DFT results

rhombohedral In3 N1 O3 (R-3m, #166) by r2SCAN meta-GGA -> rms displacement along one axis at 0 K (In) 0.033 Å, rms displacement along one axis at 0 K (O) 0.055 Å, rms displacement along one axis at 0 K (N) 0.051 Å
β-CdP2 (P43212) by r2SCAN meta-GGA -> electronic permittivity 8.88, ionic permittivity 1.81, refractive index 2.98, birefringence 0.096, reflectance below the gap 0.247, electronic polarisability 12.1 Å³ per formula unit; vs experiment: refractive index = 3.422 (single crystal, at 632.8 nm, in the basal plane, 293 K); CdP2 (tetragonal): electronic permittivity = 7.7 (single crystal, along c, 300 K, infrared reflectivity oscillator fit)
monoclinic As1 F1 O4 V1 (C2/c, #15) by r²SCAN+U+rVV10 -> magnetic moment 0.00 μB per atom
orthorhombic Ga1 In1 N2 (Pmc2_1, #26), In_Ga defect, at the chemical potentials of the host's decomposition phases by r²SCAN with HSE06 band edges -> formation energy with Fermi level at valence band top (charge 0) 0.13 eV
tetragonal Ca1 Sr1 Zn2 (P4/mmm, #123) by r2SCAN meta-GGA -> permittivity at 633 nm (ε1) -4.7, permittivity at 633 nm (ε2) 13
orthorhombic Ca2 O4 Zr1 (Pbam, #55), V_O defect, on the 4g position, fractional coordinates 0.23, 0.04, 0 by DD-RSH-CAM (remark: further charges may be stable) -> transition level above valence band (+2/+1) 4.21 eV, transition level below conduction band (+2/+1) 2.74 eV, transition level above valence band (+1/0) 5.13 eV, transition level below conduction band (+1/0) 1.82 eV
orthorhombic Ga2 Nb3 Ti1 (Cmmm, #65) by r2SCAN meta-GGA -> interband ε2 (0.5 eV) 89, interband ε2 (0.75 eV) 57, interband ε2 (1 eV) 47, interband ε2 (1.25 eV) 36, interband ε2 (1.5 eV) 29, interband ε2 (2 eV) 22
orthorhombic La1 Mg1 Te2 (Amm2, #38) by r²SCAN+rVV10 -> bulk modulus 46 GPa
cubic Be3 Mn4 O12 Se1 Si3 (P-43n, #218) by r²SCAN+U -> highest phonon frequency 1023 cm-1, mean phonon frequency 474 cm-1, Debye temperature of the mean phonon frequency 909 K, widest phonon gap 89 cm-1, zero point energy 88.1 meV/atom, isochoric specific heat at 298 K 0.624 J/(g K)
monoclinic Al2 Co1 Pt1 (P2_1, #4) by DFT (PBEsol) -> volume 13.2 Å³ per atom
Ba4 In1 O1, (001) surface slab, thickness t ≈ 9 Å (ordered-cell indices), Ca substitution at the outermost Ba sites by HSE06 hybrid DFT -> calculated band gap 0.00 eV
La3RuZn (P-1) by r2SCAN meta-GGA -> formation energy -0.28 eV per atom
MgTiO3(0001) [R-3] contacted by TiTc(111) [Pm-3m] by r²SCAN+rVV10 with HSE06 band edges (remark: this method failed a lab check: a barrier's change between two metals on one substrate) -> electron barrier 0.83 eV, hole barrier 4.43 eV
L10 FePd (P4/mmm, #123) by r2SCAN meta-GGA -> bound on the energy product in r2SCAN 444 kJ/m³, magnetisation μ0M in r2SCAN 1.49 T
orthorhombic C1 Si1 V3 (Cmcm, #63), spin-orbit: if heavy by isotropic Eliashberg theory in r²SCAN -> superconducting temperature by isotropic Eliashberg theory 0.8 K
monoclinic F11 Na1 Zn1 Zr2 (C2/m, #12), conduction electrons by r²SCAN + spin-orbit coupling (remark: The electrons are so heavy that they may hop rather than move in bands, which the calculation assumes) -> Seebeck coefficient at 600 K (doping 1e+18 per cm³) -800 μV/K, Seebeck coefficient at 600 K (doping 1e+19 per cm³) -602 μV/K, Seebeck coefficient at 600 K (doping 1e+20 per cm³) -403 μV/K, Seebeck coefficient at 600 K (doping 1e+21 per cm³) -197 μV/K